First-principles data

Crystal  Space group  System  Method  Remark  Result  measured
W2MoO6  P-31m, #162  -  PBEsol+DMFT  -  electronic specific heat coefficient Cel/T 15.912 mJ/(mol K²)  -
Fe2AlSi  Pm-3m, #221  -  DFT-r2SCAN  -  energy above hull (E_hull) 29 meV atom⁻¹; cohesive energy (E_coh) 4.65 eV per atom; total DOS at the Fermi energy 0.65 per eV per atom; bare Sommerfeld coefficient 6.08 mJ/(mol K²); theoretical density 6.44 g/cm3  -
AlB2-type CrB2  P6/mmm, #191  +2.25% biaxial strain in the (11-20) plane, other dimensions held  PBEsol+DMFT  -  electronic specific heat coefficient Cel/T 22.923 mJ/(mol K²)  CrB2 (P6/mmm): Sommerfeld coefficient = 12.99 mJ/(mol K²) (at a low temperature, from the heat capacity, on a single crystal)
NbHfSTe3  P3m1, #156  -  PBEsol+DMFT  -  electronic specific heat coefficient Cel/T 15.582 mJ/(mol K²)  -
Ta2V  P4/nmm  -  PBEsol+DMFT  -  electronic specific heat coefficient Cel/T 12.801 mJ/(mol K²)  -
RuPdSi  F-43m  -  PBEsol+DMFT  -  electronic specific heat coefficient Cel/T 6.267 mJ/(mol K²)  -
Pt2Zn3Sn2  P63/mmc  -  DFT-r2SCAN  -  energy above hull (E_hull) 0.0 meV atom⁻¹; cohesive energy (E_coh) 3.66 eV per atom; total DOS at the Fermi energy 0.25 per eV per atom; bare Sommerfeld coefficient 4.13 mJ/(mol K²); theoretical density 10.77 g/cm3; formation energy with SOC -0.458 eV per atom  -
Y2Ni3Ge4  Cmce, #64  -  DFT-r2SCAN  -  energy above hull (E_hull) 103 meV atom⁻¹; cohesive energy (E_coh) 4.82 eV per atom; total DOS at the Fermi energy 0.51 per eV per atom; bare Sommerfeld coefficient 10.80 mJ/(mol K²); theoretical density 7.42 g/cm3  -
TiW2Al5  P4/mmm, #123  -  PBEsol+DMFT  -  electronic specific heat coefficient Cel/T 10.752 mJ/(mol K²)  -
Pt2Ni5  C2/m, #12  (100) facet, 4.0 Å film  PBEsol+DMFT  -  electronic specific heat coefficient Cel/T 225.12 mJ/(mol K²)  -
Mg2ZnGa3  Cm, #8  -  DFT-r2SCAN  -  energy above hull (E_hull) 32 meV atom⁻¹; cohesive energy (E_coh) 2.36 eV per atom; total DOS at the Fermi energy 0.20 per eV per atom; bare Sommerfeld coefficient 2.82 mJ/(mol K²); theoretical density 4.92 g/cm3  -
a-Si–Al–B–Mg–O (18.4 at.% Si, 6.4 at.% Al, 6.4 at.% B, 6.4 at.% Mg and 62.4 at.% O)  -  -  r²SCAN+rVV10  a learned potential made the glass  phonon entropy Sph (T = 300 K) 1.72 k_B per atom; zero-point energy 102 meV atom⁻¹  -